DFT results

With vdW-DF2, we obtain for FeNdO₃ (Pnma) (remark: 4f moments left out) a spin moment of Fe of 3.56 μB. In experiments on FeNdO3 (Pnma), the ordered moment is 4.57 μB (for Fe, 43 K, neutron powder diffraction).
Calculations on FeLa₄S₁₀Sb₂ (Pbcm) with PBE+U yield a spin moment of Fe of 3.29 μB.
Calculations on CuFeS2 (I-42d) with revPBE yield a spin moment of Fe of 3.06 μB. Experiment gives CuFeS2 (I-42d) an ordered moment of 3.57 μB (for Fe, at 4.2 K, by neutron diffraction, on a powdered natural specimen).